First-principles data

| Compound | Symmetry | System | lab value | Functional | Remark | Result |
|---|---|---|---|---|---|---|
| Ag2CaS4Sn | I-42m | - | - | DD-RSH-CAM | - | calculated smallest direct gap 2.595 eV |
| B2CaHfO6 | R-3c | -3.6% biaxial strain in the (0001) plane | - | r²SCAN | - | calculated smallest direct gap 5.619 eV |
| BaCu2Se2 | Pnma | - | band gap 1.63 eV (diffuse reflectance) | r²SCAN | - | calculated smallest direct gap 0.996 eV |
| Ca6Cl6O2S | P-31m | - | - | r2SCAN+D3(BJ) | - | calculated smallest direct gap 4.495 eV |
| CeIN | P4/nmm | - | - | HSE06+D3(BJ) | - | calculated smallest direct gap 2.243 eV; hole mass (harmonic mean over directions) 0.504 m_e; shear modulus (Hill average) 35.28 GPa; Young's modulus (Hill average) 84.94 GPa; elastic constant C11 159.2 GPa; elastic constant C12 44.06 GPa |
| Al4GaN5 | Immm | - | - | HSE | - | calculated smallest direct gap 4.857 eV |
| GeMg4O8Si | P3m1 | - | - | r2SCAN+D3(BJ)-ATM | - | calculated smallest direct gap 4.851 eV |
| GeSi2 | I4_1/amd | at 1 GPa | - | TPSSh | - | calculated smallest direct gap 1.006 eV |
| InGaWO6 | P-421m | (100) surface, 7.0 Å film | - | r²SCAN | doubtful: the cells may differ in a second way, such as a distortion that only some of them made, so their differences needn't come from the stated change | calculated smallest direct gap 2.773 eV |
| CdSbSe2I | C2/m | - | - | B3PW91 | - | calculated smallest direct gap 2.136 eV |
| MgCd2ZnTe4 | Pmm2 | - | - | AM05 | - | calculated smallest direct gap 1.312 eV |
| Ba3Pb2S8Sr | C2 | - | - | r²SCAN | - | calculated smallest direct gap 1.938 eV |
| Ba3PoSe2 | P-3m1 | (10-10) surface, 16.4 Å film | - | HISS+SOC | - | calculated smallest direct gap 1.804 eV |
| Ca4F4STe | Cmmm | -1.2% uniaxial strain along [010] | - | B3PW91 | - | calculated smallest direct gap 4.056 eV; median energy of the optical transitions 7.305 eV |
| Al7P5Sb2 | R3m | - | - | r2SCAN+D3(BJ) | - | calculated smallest direct gap 1.093 eV |
| HKO2Si | Cmcm | - | - | GW (G₀W₀@r2SCAN) | - | calculated smallest direct gap 7.972 eV |
| ClGeH3 | Cmc2_1 | - | - | HSE06+D3 | - | calculated smallest direct gap 6.278 eV |
| Cd3STe3Zn | Pmm2 | -1% uniaxial strain along [001] | - | DD-RSH-CAM+SOC | - | calculated smallest direct gap 1.418 eV |
| LaIBr2 | Cmc21 | +1% uniaxial strain along [100] | - | HISS | - | calculated smallest direct gap 4.094 eV |
| AuO2SeTl5 | P4/mmm | on the lattice of Cs5AuO2Se | - | evGW0@r2SCAN | - | calculated smallest direct gap 0.229 eV |
| MgCdSn2O6 | R3 | - | - | r²SCAN | - | calculated smallest direct gap 2.533 eV |
| CaMgSe2 | R3m | - | - | PBEsol+D3+SOC | - | calculated smallest direct gap 2.261 eV |
| 1T-HfSe2 | P-3m1 | +1.5% uniaxial strain along [0001] | unstrained HfSe2 (1T, P-3m1): smallest direct gap 2.02 eV (reflectivity) | MN12-SX | - | calculated smallest direct gap 2.294 eV; hole mass (harmonic mean over directions) 0.293 m_e |
| Pb3SSnTe3 | R3m | -2% uniaxial strain along [0001] | - | AM05 | - | calculated smallest direct gap 0.363 eV |